- bcc La: r2SCAN+rVV10 mean atomic volume 37 A^3/atom; vs experiment: La (Fm-3m): volume = 37.03 Å³/atom (diffraction)
- In3CdBi in P21/m: DFT (PBEsol) mean atomic volume 26 A^3/atom
- niobium gallium carbide (Nb4GaC2) in R-3m, no. 166: PET-MAD-S 1.6 (machine-learned potential) mean atomic volume 14 A^3/atom
- AlInGaAsP2 in C222_1, no. 20: DFT (PBEsol) mean atomic volume 23 A^3/atom
- K2YbP4O12 in I-4, no. 82: DFT (r2SCAN) mean atomic volume 14 A^3/atom
- intermetallic MoCu6 in P6/mcc, no. 192: DFT (r2SCAN) mean atomic volume 12 A^3/atom
- intermetallic TiNi6Al in P4/mmm, no. 123: r2SCAN+rVV10 mean atomic volume 11 A^3/atom
- beta-HgS in F-43m, no. 216, +0.75% biaxial strain in the (001) plane: DFT (r2SCAN) mean atomic volume 26 A^3/atom; vs experiment: unstrained HgS (F-43m): volume = 25.05 Å³/atom (diffraction)